DFT results

Cu2Th (P6/mmm, no. 191) by r²SCAN => NN Cu–Cu separation 2.52 Å, shortest Th–Cu bond length 3.06 Å
Ca2BaSbAs (P4mm, no. 99) by r²SCAN+rVV10 and r²SCAN => Fröhlich polaron constant α of conduction electrons 1.74, polaron binding energy E_pol (electron) 30 meV, electron polaron effective mass 0.73 m_0, α_h 2.71, hole-polaron binding energy E_b 47 meV, m_pol (holes) 2.2 m_0
Cs3As5O9 (P31m) by r²SCAN (remark: has imaginary modes) => ε_inf 2.90, index of refraction (n) 1.70, refractive index anisotropy (Δn) 0.116, below-gap reflectance 0.068, electronic polarizability volume 35.7 Å³ per formula unit, ω_LO,max 875 cm^-1
ordered AlSb0.5As0.5 (P-4m2, no. 115), interstitial antimony, in the growth environment that most promotes this defect by r²SCAN+rVV10 with HSE06 band edges => formation energy with the Fermi level at midgap 3.40 eV
InZnF6 (R-3, no. 148) by r²SCAN => enthalpy of formation -2.30 eV per atom
Zr–O glass (33.3 at.% Zr and 66.7 at.% O), gold atom occupying a zirconium site, site-averaged by HSE (remark: this method missed its lab check; a learned potential made the glass) => vertical level position in the gap measured from E_V, charge change 0 to -1 2.42 eV, vertical transition level (0 → -1), depth below the conduction band minimum 2.79 eV, vertical level position in the gap measured from E_V, charge change -1 to -2 4.45 eV, vertical transition level (-1 → -2), depth below the conduction band minimum 0.76 eV, vertical level position in the gap measured from E_V, charge change -2 to -1 1.47 eV, vertical transition level (-2 → -1), depth below the conduction band minimum 3.73 eV
La3As2S (Immm, no. 71) by r²SCAN => lowest optical-branch frequency at the BZ center (negative for an imaginary mode) 94.90 cm^-1
Li3Ni5OF11 (P1) by r²SCAN+U shifted to the HSE06 gap => refractive index at 589 nm for light polarized at 55° to a 1.56, 589 nm refractive index for polarization 5° off the c-axis 1.58, refractive index at 589 nm for light polarized at 31° to b 1.59
Y4GeO8 (Pnma, no. 62), magnesium atom occupying an yttrium lattice site, 8d site (0.1, 0.01, 0.53) by r²SCAN with HSE06 band edges => charge-state transition level (+/2+) referenced to the VBM 0.84 eV, charge-state transition level (+/2+) under the CBM 4.17 eV, charge-state transition level (−/+) referenced to the VBM 1.29 eV, charge-state transition level (−/+) under the CBM 3.72 eV
YNbSe4 (C2/c), +2% biaxial strain in the (010) plane, other dimensions held by PET-MAD-S 1.6 (machine-learned potential) => lowest optical-branch frequency at the BZ center (negative for an imaginary mode) 59.46 cm^-1
alpha-MoB2 (P6/mmm) by r²SCAN => ρ × λ (worst axis) 5.51 ×10⁻¹⁶ Ω m²
CuIrBa2 (R3m, no. 160), biaxially strained by -0.75% in the (0001) plane by GGA-PBEsol => DOS within ~0.2 eV of E_F 0.487 states/eV per atom, strain energy per atom 1.274 meV atom⁻¹, direction-averaged in-plane stress σ_ip (positive for tension) -0.802 GPa
PO2 (Pmn2_1, no. 31) by r²SCAN+rVV10 => mass density 2.82 g/cm^3, cohesive energy 5.03 eV per atom; vs measured: PO2 (phase not stated): density = 2.54 g/cm³ (294 K, orthorhombic)
MnOs3 (P63/mmc), (20-21) surface by r²SCAN => γ_surf 3.06 J m⁻²
In2CdLiBr5 (Cmc2_1, no. 36) by r²SCAN+rVV10 => cadmium 4d occupation number per atom 10, Cd 4d-band center vs. VBM (occupied states) -8.74 eV, indium 5s occupation number per atom 1.9, In 5s-band center vs. VBM (occupied states) -2.75 eV, indium 5p occupation number per atom 0.9, bromine 4p occupation number per atom 5.5
ZnPd4Ca5 (P4/mmm, no. 123) by r²SCAN => shortest Ca–Pd bond length 3.03 Å, shortest Ca–Zn bond length 3.14 Å
Li8N2Te (I4_1md, no. 109), nitrogen antisite on the tellurium site by HSE => charge-state transition level (0/+) referenced to the VBM 0.03 eV, charge-state transition level (0/+) under the CBM 3.36 eV, charge-state transition level (−/0) referenced to the VBM 0.93 eV, charge-state transition level (−/0) under the CBM 2.46 eV
MnP-type NiSi (Pnma) by PBEsol+DMFT => maximum PM-phase persistent d-shell moment 0.031 μB, largest instantaneous d-electron local moment 0.972 μB, mass enhancement m*/m 1.105
Sn2AuNi2 (P3m1, no. 156) by r²SCAN (remark: without LO-TO splitting) => highest phonon wavenumber at q = 0 (without LO–TO splitting) 237 cm^-1
WOF4 (tungsten oxytetrafluoride) (I4, no. 79), vacant fluorine site by r²SCAN+rVV10 with HSE06 band edges => FWHM at 300 K of the luminescence from hole capture by a centre of charge 0 0.74 eV
CsRb4H5 (Immm) by r²SCAN+rVV10 shifted to the HSE06 gap => direct-transition absorption onset at α = 1 × 10⁴ cm⁻¹ 3.63 eV, calculated E_onset − E_g 0.02 eV, direct-transition absorption onset at α = 10 × 10⁴ cm⁻¹ 4.10 eV, direct absorption coefficient at 589 nm 0.00 per μm, ideal solar cell efficiency for a 0.5 μm thick absorber with direct absorption only 0.8 %
Co5La2Si4 (Fmmm, no. 69) by r²SCAN => average net Bader charge per La atom 1.49 e, average net Bader charge per Co atom -0.62 e, average net Bader charge per Si atom 0.03 e
half-Heusler AuMnSb by r²SCAN => DOS at the Fermi level 0.065 per eV per atom
Tc5Si3 (I4/mcm, no. 140) by r²SCAN => DOS at the Fermi level 0.82 per eV per atom
forsterite (Mg2SiO4) (Pnma) by r²SCAN => mean atomic volume 10.3 Å³/atom; vs measured: volume = 10.34 Å³/atom (diffraction)
AgPdLaSi2 (I-4m2, no. 119) by r²SCAN => free-carrier plasma frequency 5.21 eV, RMS Fermi velocity 7.35 ×10⁵ m/s, ρ·λ 13.6 ×10⁻¹⁶ Ω m², smallest intraband plasma frequency 4.75 eV, highest plasma frequency ω_p in any direction 6.02 eV, ρλ product along the best axis 9.89 ×10⁻¹⁶ Ω m²
Sn6Fe6Mg (P6/mmm, no. 191) by r²SCAN => DOS at the Fermi level 0.22 per eV per atom
HoRu2P2 (I4/mmm) by r²SCAN => enthalpy of formation -1.14 eV per atom
WMgLu2O6 (P1, no. 1) by r²SCAN+U shifted to the HSE06 gap => refractive index at 589 nm for light polarized at 14° to b 2.09, refractive index at 589 nm for light polarized at 16° to a 2.19, refractive index approximately perpendicular to (001) at a wavelength of 589 nm 2.20
Mn3SrO4 (Cmmm, no. 65) by r²SCAN+rVV10 => net spin moment 1.43 μB per atom
Ca3SbP (Pnma), at 300 K by r²SCAN+rVV10 => cutoff frequency for 50% of the phonon heat transport in 100 nm grains 126 cm^-1, cutoff frequency for 90% of the phonon heat transport in 100 nm grains 245 cm^-1
CuAcSO6 (P312, no. 149) by GGA-PBEsol => lowest optical-branch frequency at the BZ center (negative for an imaginary mode) 110.1 cm^-1